DFT results

When Nb5Ge(100) surface (space group Cmmm, no. 65) is calculated with LDA, the surface energy is 2.36 J m⁻².
When ZnMnF4 (space group P21/c) is calculated with r2SCAN+U and HSE06, the εs is 7.6.
When Sr3Co2O6 (space group C2) is calculated with r2SCAN+U, the Fermi-level DOS projected onto Sr 4d orbitals (per eV per Sr atom) is 0.005, the Fermi-level DOS projected onto Co 3d orbitals (per eV per Co atom) is 0.12 and the Fermi-level DOS projected onto O 2p orbitals (per eV per O atom) is 0.077.
When Pt2PdTe6 (space group P-31m, no. 162) is calculated with r2SCAN+rVV10, the shortest Pt–Te bond length is 2.70 Å and the shortest Pd–Te bond length is 2.72 Å.
We ran HSE on In4CdAs4Se(01-120) surface (space group R3m, no. 160) (terminated by In4CdAs4Se over In4CdAs4Se, from the bulk band edges) and found that its CBM depth below vacuum is 4.75 eV.
We ran r²SCAN on the (112) surface of LaAuAl3 (space group I4mm) and found that its r2SCAN-calculated oxygen adsorption energy ΔE_O is -2.272 eV, its adsorption energy of OOH calculated with the r²SCAN functional is 1.92 eV and its r²SCAN adsorption energy difference ΔE_O − ΔE_OOH is -4.20 eV.
We ran r²SCAN on In3Cu7La2 (space group P2/m, no. 10) and found that its shortest Cu–Cu bond length is 2.51 Å, its shortest Cu–In bond length is 2.64 Å and its shortest La–Cu bond length is 2.95 Å.
We ran r2SCAN+rVV10 on NpHgLiCl6 (space group P312, no. 149) and found that its computed Eg^dir is 0.72 eV.
When DyKP4O12 (space group C2/c, no. 15) is calculated with r²SCAN (remark: 4f levels left out), the distance to the convex hull is 0.0 meV/atom and the density is 3.67 g cm⁻³.
When SnGeS3 (space group P2_1/c, no. 14) is calculated with HSE, the computed energy band gap is 2.21 eV. Experimentally, it has a band gap of 2.23 eV.
When a tetragonal Ba2Nb5O9(001)/rhombohedral thallium bismuth sulfide (10-14) junction is calculated with r2SCAN+rVV10 (remark: this method failed a lab check: work of separation), the ideal work of separation (W_sep) is 1.38 J m⁻².
We ran r2SCAN's bands fitted to HSE06's (with spin-orbit coupling) on SnMgAg2Se4 (space group Pc, no. 7) (temperature: 300, bands: hse06, carriers: holes, doping: 19) and found that its input bandgap (HSE06+SOC) is 1.37 eV.
When Rh2W (space group Pnma, no. 62) is calculated with r²SCAN, the N(EF) including spin-orbit coupling is 0.49 per eV per atom and the spin-orbit-corrected cohesive energy E_coh is 6.29 eV per atom.
When Pb and Sn on each other's sites in SnPb3Te4 (space group P4/mmm, no. 123) (charge: 0) is calculated with r2SCAN+rVV10, the defect formation energy E_form of a closely spaced antisite pair is -0.02 eV.
We ran r²SCAN on Y3ZrZn2 (space group P4/mmm) and found that its formation energy per atom is -0.20 eV per atom.
When a neutral Mo-on-W antisite in a sheet of WMoSeTe3 (36-atom cell) is calculated with HSE (remark: doubtful), the CBM depth below vacuum is 3.86 eV.